monoclinic Na₂IrO₄(0 0 1) surface (space group #12), 10.4 Å thick | GGA-PBEsol | surface energy σ 0.39 J/m2
tetragonal ZnBr₂(1 1 0) surface (space group #122), 6.1 Å thick | r²SCAN | mean nearest-neighbour (NN) spacing 2.325 Å | distance between the top and bottom atomic planes of the slab 4.541 Å | separation of the closest pair of atoms 2.247 Å
Ba3P2 (space group Ia-3), (110) surface, ending in P over 2 Ba, from the bulk band edges | HSE | E_vac − E_CBM 1.66 eV
monoclinic CaAsP (space group #5) | r²SCAN (remark: signs depend on the cell's orientation) | ionic contribution to the electro-optic coefficient r63 0.41 pm/V | ionic contribution to the electro-optic coefficient r22 1.39 pm/V | ionic contribution to the electro-optic coefficient r12 0.71 pm/V | ionic contribution to the electro-optic coefficient r61 0.51 pm/V | ionic contribution to the electro-optic coefficient r32 0.13 pm/V | ionic contribution to the electro-optic coefficient r41 -0.11 pm/V
CaY2Te2Se2 (space group P2/m), (001) surface, ending in half a plane of Ca over Te | r2SCAN+rVV10 | shift of the outer Ca atoms toward the vacuum, relative to the slab midplane -0.43 Å
triclinic Mg₄Zn₂Te₃S₃ (space group #1) | LDA | directionally averaged hole effective mass (harmonic mean) 0.500 m₀
orthorhombic CdHg₃STe₃ (space group #38) | r²SCAN | length of lattice vector a 4.529 Å | lattice parameter b 9.075 Å | c 12.83 Å | volumetric mass density 7.112 g/cm^3 | mean nearest-neighbour (NN) spacing 2.711 Å | shortest S–X distance (X in the first shell) 2.627 Å
hexagonal Laves phase ScFe₂ (space group #194) | rev-vdW-DF2 | length of lattice vector a 4.856 Å | c 7.975 Å [lab value: a = 4.974, c = 8.135 Å (300 K, powder XRD)]
CsKAu2Te2 (space group P-3m1) | r2SCAN+rVV10 | L* 56 | redness (a*) 1 | CIELAB yellow-blue coordinate b* -5 | chroma C* 6
cubic Y₂O₃, Oᵢ center | r²SCAN | metastable acceptor ionization energy (0/-) 1.39 eV | metastable ε(-/2-) − E_v 1.04 eV
monoclinic CuSi₂P₃ (space group #9) | r²SCAN | copper phonon band centre 160 1/cm | silicon phonon band centre 349 1/cm | phosphorus phonon band centre 324 1/cm
monoclinic Mg₂WSe₅ (space group #7) | r2SCAN+rVV10 | computed minimum direct band gap 1.38 eV
cubic Na₂TlSb (space group #225) | r2SCAN+rVV10 | mean atomic volume 26.2 Å³/atom
Y₂SiO₅(001) (X2 oxyorthosilicate type) with a Cu(111) overlayer | r2SCAN+rVV10 with HSE06 band edges | Schottky barrier to the conduction band 3.44 eV
Ca2GaAlO5 (space group Ima2), electrons | r2SCAN+SOC | Seebeck coefficient (1e+18 cm⁻³ doping, 300 K) -393 uV/K | Seebeck coefficient (1e+19 cm⁻³ doping, 300 K) -204 uV/K | Seebeck coefficient (1e+20 cm⁻³ doping, 300 K) -64 uV/K
tetragonal LaScGa₆ (space group #123) | r²SCAN | bulk modulus B_0 71 GPa